| Crystal | Space group | Method | Result | measured |
|---|---|---|---|---|
| ZrNi2Te3 | C2/m | r2SCAN | ΔE_hull 56 meV atom⁻¹; atomization energy per atom 4.19 eV per atom; Fermi-level density of states 0.53 per eV per atom; bare electronic specific heat coefficient γ 7.44 mJ/(mol K²); ρ 6.82 g/cc; spin-orbit-corrected formation energy per atom -0.548 eV per atom | - |
| YScCu2 | P4/mmm | r2SCAN | ΔE_hull 43 meV atom⁻¹; atomization energy per atom 4.20 eV per atom; Fermi-level density of states 0.57 per eV per atom; bare electronic specific heat coefficient γ 5.40 mJ/(mol K²); ρ 5.74 g/cc | - |
| AuPdBa | P-6m2 | r2SCAN | ΔE_hull 47 meV atom⁻¹; atomization energy per atom 3.87 eV per atom; Fermi-level density of states 0.34 per eV per atom; bare electronic specific heat coefficient γ 2.40 mJ/(mol K²); ρ 8.94 g/cc; spin-orbit-corrected formation energy per atom -0.680 eV per atom | - |
| AuBa6P | P-31c | r2SCAN | ΔE_hull 34 meV atom⁻¹; atomization energy per atom 2.95 eV per atom; Fermi-level density of states 0.40 per eV per atom; bare electronic specific heat coefficient γ 7.52 mJ/(mol K²); ρ 4.10 g/cc; spin-orbit-corrected formation energy per atom -0.572 eV per atom | - |
| Pt2LaB | P6222 | r2SCAN | ΔE_hull 0.0 meV atom⁻¹; atomization energy per atom 6.38 eV per atom; Fermi-level density of states 0.26 per eV per atom; bare electronic specific heat coefficient γ 2.48 mJ/(mol K²); ρ 12.62 g/cc; spin-orbit-corrected formation energy per atom -0.978 eV per atom | - |
| SnLa6S5 | C2/m | r2SCAN+rVV10 | ΔE_hull 31 meV atom⁻¹; atomization energy per atom 5.87 eV per atom; Fermi-level density of states 0.43 per eV per atom; bare electronic specific heat coefficient γ 12.2 mJ/(mol K²); ρ 5.71 g/cc; spin-orbit-corrected formation energy per atom -2.182 eV per atom | - |
| NbTi2Sc3N6 | C2/m | r2SCAN | ΔE_hull 47 meV atom⁻¹; atomization energy per atom 6.67 eV per atom; Fermi-level density of states 0.34 per eV per atom; bare electronic specific heat coefficient γ 9.7 mJ/(mol K²); ρ 5.37 g/cc | - |
| Zn3Ni2Ti3 | P-62m | r2SCAN | ΔE_hull 48 meV atom⁻¹; atomization energy per atom 3.78 eV per atom; Fermi-level density of states 0.72 per eV per atom; bare electronic specific heat coefficient γ 13.60 mJ/(mol K²); ρ 6.65 g/cc | - |
| RuTi2Hf | Immm | r2SCAN | ΔE_hull 6 meV atom⁻¹; atomization energy per atom 5.94 eV per atom; Fermi-level density of states 1.00 per eV per atom; bare electronic specific heat coefficient γ 9.44 mJ/(mol K²); ρ 9.17 g/cc; spin-orbit-corrected formation energy per atom -0.437 eV per atom | - |
| AlTa5B2 | I4/mcm | r2SCAN | ΔE_hull 42 meV atom⁻¹; atomization energy per atom 7.50 eV per atom; Fermi-level density of states 0.40 per eV per atom; bare electronic specific heat coefficient γ 7.52 mJ/(mol K²); ρ 13.75 g/cc; spin-orbit-corrected formation energy per atom -0.542 eV per atom | - |
| GaRu5Ta4 | P4/mmm | r2SCAN | ΔE_hull 89 meV atom⁻¹; atomization energy per atom 7.05 eV per atom; Fermi-level density of states 0.61 per eV per atom; bare electronic specific heat coefficient γ 14.3 mJ/(mol K²); ρ 14.09 g/cc; spin-orbit-corrected formation energy per atom -0.439 eV per atom | - |
| Ti3Al5 | P4/mmm | r2SCAN | ΔE_hull 31 meV atom⁻¹; atomization energy per atom 4.43 eV per atom; Fermi-level density of states 0.61 per eV per atom; bare electronic specific heat coefficient γ 11.52 mJ/(mol K²); ρ 3.65 g/cc | - |
| CsCl-type RuHf | - | r2SCAN | ΔE_hull 0.0 meV atom⁻¹; atomization energy per atom 7.19 eV per atom; Fermi-level density of states 0.17 per eV per atom; bare electronic specific heat coefficient γ 0.78 mJ/(mol K²); ρ 13.77 g/cc; spin-orbit-corrected formation energy per atom -0.874 eV per atom | formation enthalpy -183.6 kJ/mol (calorimetry) |
| Rh5Sc4Ca | P4/mmm | r2SCAN | ΔE_hull 0.0 meV atom⁻¹; atomization energy per atom 5.48 eV per atom; Fermi-level density of states 0.28 per eV per atom; bare electronic specific heat coefficient γ 6.7 mJ/(mol K²); ρ 7.12 g/cc | - |
| Zr2Sc2N3 | C2/m | r2SCAN | ΔE_hull 77 meV atom⁻¹; atomization energy per atom 6.60 eV per atom; Fermi-level density of states 0.33 per eV per atom; bare electronic specific heat coefficient γ 5.46 mJ/(mol K²); ρ 5.51 g/cc | - |
| Ga4CuY | Cmcm | r2SCAN | ΔE_hull 40 meV atom⁻¹; atomization energy per atom 3.64 eV per atom; Fermi-level density of states 0.31 per eV per atom; bare electronic specific heat coefficient γ 4.32 mJ/(mol K²); ρ 6.86 g/cc | - |
| Zn3Ni7Y2 | P2/m | r2SCAN | ΔE_hull 0.0 meV atom⁻¹; atomization energy per atom 4.14 eV per atom; Fermi-level density of states 0.54 per eV per atom; bare electronic specific heat coefficient γ 15.2 mJ/(mol K²); ρ 7.75 g/cc | - |
| KMnTc2O8 | P-3m1 | r2SCAN | ΔE_hull 115 meV atom⁻¹; atomization energy per atom 5.01 eV per atom; Fermi-level density of states 0.42 per eV per atom; bare electronic specific heat coefficient γ 11.8 mJ/(mol K²); ρ 3.44 g/cc | - |
| Ag2Mg4Y | Cmmm | r2SCAN | ΔE_hull 55 meV atom⁻¹; atomization energy per atom 2.53 eV per atom; Fermi-level density of states 0.48 per eV per atom; bare electronic specific heat coefficient γ 7.98 mJ/(mol K²); ρ 4.29 g/cc | - |
| CaIrIn4 | Cmcm | r2SCAN | ΔE_hull 24 meV atom⁻¹; atomization energy per atom 3.58 eV per atom; Fermi-level density of states 0.42 per eV per atom; bare electronic specific heat coefficient γ 5.94 mJ/(mol K²); ρ 8.19 g/cc; spin-orbit-corrected formation energy per atom -0.439 eV per atom | - |
| Ti3Ag2 | I4/mmm | r2SCAN | ΔE_hull 46 meV atom⁻¹; atomization energy per atom 3.96 eV per atom; Fermi-level density of states 0.72 per eV per atom; bare electronic specific heat coefficient γ 8.50 mJ/(mol K²); ρ 6.96 g/cc | - |
| V7C3 | Pnma | r2SCAN | ΔE_hull 79 meV atom⁻¹; atomization energy per atom 5.99 eV per atom; Fermi-level density of states 0.60 per eV per atom; bare electronic specific heat coefficient γ 14.1 mJ/(mol K²); ρ 6.34 g/cc | - |
| Ni9GaGe2 | P4/mmm | r2SCAN | ΔE_hull 0.0 meV atom⁻¹; atomization energy per atom 4.63 eV per atom; Fermi-level density of states 0.58 per eV per atom; bare electronic specific heat coefficient γ 16.4 mJ/(mol K²); ρ 9.31 g/cc | - |
| Pd2ScSr | P4/mmm | r2SCAN | ΔE_hull 39 meV atom⁻¹; atomization energy per atom 4.23 eV per atom; Fermi-level density of states 0.58 per eV per atom; bare electronic specific heat coefficient γ 5.44 mJ/(mol K²); ρ 6.71 g/cc | - |
| La4Sn2I3 | P-3m1 | r2SCAN+rVV10 | ΔE_hull 15 meV atom⁻¹; atomization energy per atom 4.45 eV per atom; Fermi-level density of states 0.33 per eV per atom; bare electronic specific heat coefficient γ 7.02 mJ/(mol K²); ρ 5.70 g/cc; spin-orbit-corrected formation energy per atom -1.312 eV per atom | - |
| Ca2RhSb2 | C2/m | r2SCAN+rVV10 | ΔE_hull 69 meV atom⁻¹; atomization energy per atom 4.12 eV per atom; Fermi-level density of states 0.44 per eV per atom; bare electronic specific heat coefficient γ 5.25 mJ/(mol K²); ρ 5.74 g/cc; spin-orbit-corrected formation energy per atom -0.946 eV per atom | - |
| NbLaGe3 | P63/mmc | r2SCAN | ΔE_hull 0.0 meV atom⁻¹; atomization energy per atom 5.07 eV per atom; Fermi-level density of states 0.52 per eV per atom; bare electronic specific heat coefficient γ 6.10 mJ/(mol K²); ρ 7.18 g/cc | - |
| CuPtPdTi | F-43m | r2SCAN | ΔE_hull 82 meV atom⁻¹; atomization energy per atom 5.20 eV per atom; Fermi-level density of states 0.58 per eV per atom; bare electronic specific heat coefficient γ 5.52 mJ/(mol K²); ρ 11.97 g/cc; spin-orbit-corrected formation energy per atom -0.598 eV per atom | - |
| Ir3La3Si7 | Amm2 | r2SCAN | ΔE_hull 4 meV atom⁻¹; atomization energy per atom 6.03 eV per atom; Fermi-level density of states 0.40 per eV per atom; bare electronic specific heat coefficient γ 12.1 mJ/(mol K²); ρ 8.03 g/cc; spin-orbit-corrected formation energy per atom -0.958 eV per atom | - |
| MoY6Sb2 | P-62m | r2SCAN+rVV10 | ΔE_hull 41 meV atom⁻¹; atomization energy per atom 4.80 eV per atom; Fermi-level density of states 0.52 per eV per atom; bare electronic specific heat coefficient γ 11.07 mJ/(mol K²); ρ 5.80 g/cc; spin-orbit-corrected formation energy per atom -0.620 eV per atom | - |
| Ag7KBr12 | Im-3 | r2SCAN+rVV10 | ΔE_hull 16 meV atom⁻¹; atomization energy per atom 2.56 eV per atom; Fermi-level density of states 0.81 per eV per atom; bare electronic specific heat coefficient γ 38.4 mJ/(mol K²); ρ 5.46 g/cc | - |
| Ti6Zn5Al | Cmmm | r2SCAN | ΔE_hull 50 meV atom⁻¹; atomization energy per atom 3.50 eV per atom; Fermi-level density of states 0.61 per eV per atom; bare electronic specific heat coefficient γ 17.4 mJ/(mol K²); ρ 5.77 g/cc | - |